With GGA-PBEsol, we obtain for SnPdEr (#189) a net magnetic moment μ of 0.88 μB/atom.
With r²SCAN+rVV10, we obtain for a ZrSi(010)/CuGaO2(01-12) stack (remark: this method failed a lab check: work of separation) a separation work of 1.36 J/m2.
Calculations on InSrBa2 (#99) with PET-OMAD-S (machine-learned potential) (remark: without LO-TO splitting) yield a highest phonon wavenumber at q = 0 (without LO–TO splitting) of 96 cm⁻¹.
Calculations on defect chalcopyrite ZnGa2Te4 (I-4) with r²SCAN+rVV10 shifted to the HSE06 gap yield a calculated absorption onset energy minus bandgap of 0.28 eV, an E_onset (direct absorption, α = 10/μm) of 2.65 eV, an absorption coefficient at 589 nm from direct transitions of 1.3 per μm and a photovoltaic efficiency limit of a 0.5 μm film from direct optical transitions of 17.5 %.
Calculations on SnSi3 (#187) with r2SCAN meta-GGA yield a wavenumber of the lowest-lying optical phonon at the Brillouin zone centre (negative if imaginary) of 52.42 cm⁻¹ and a basal-plane (⊥ c) lattice thermal conductivity at T = 300 K of 57.57 W/(m·K).
Calculations on Mo2TaO8 (#164) with DFT-LDA yield a calculated bandgap of 0.00 eV.
Calculations on GaCuAg2Se4 (#82) with r2SCAN meta-GGA yield an ωp of 2.87 eV, an rms electron group velocity at EF of 2.85 ×10⁵ m/s, a product of electrical resistivity ρ and carrier mean free path λ of 20.4 ×10⁻¹⁶ Ω m², a min. plasma freq. of 2.84 eV, a max. plasma freq. of 2.88 eV and a product of bulk resistivity and mean free path (ρ0λ) along the optimal axis of 19.6 ×10⁻¹⁶ Ω m².
In experiments on PdSe2 (distorted pyrite-type orthorhombic, Pbca), the density is 6.77 g/cm³. Calculations on verbeekite (palladium diselenide) with r2SCAN meta-GGA yield an E_hull of 0.0 meV atom⁻¹, a cohesive energy of 3.37 eV atom⁻¹ and a mass per unit volume of 6.96 g/cm³.
Calculations on C12H9CoO4 (#15) with r²SCAN+rVV10 shifted to the HSE06 gap yield a RI (long-wavelength limit) of 1.83, a high-frequency dielectric constant ε∞ of 3.36, a refractive index at 589 nm of 1.88, a long-wavelength Δn of 0.123, an optical anisotropy Δn (589 nm) of 0.155 and a νd of 25.
Calculations on Y2ScMg (Imm2) with r2SCAN meta-GGA yield a ratio of absorption cross-section to particle volume for a small sphere suspended in water at wavelengths of 400 to 700 nm of 22 μm²/μm³ and a ratio of absorption cross-section to particle volume for a small sphere suspended in water at wavelengths of 700 to 1350 nm of 6.7 μm²/μm³.
As measured, RhAgO2 (R-3m) has an optical gap of 1.7 eV (the onset of absorption, at an unstated temperature, by diffuse reflectance, on a powder in KBr). With HSE06 hybrid DFT, we obtain for RhAgO2 (#194) a calculated bandgap of 2.18 eV.
With r2SCAN meta-GGA, we obtain for Ce2CN3Cl (#65) (at 600 K) a frequency below which phonons contribute 50% of κL of 58 cm⁻¹ and a frequency below which phonons contribute 90% of κL of 173 cm⁻¹.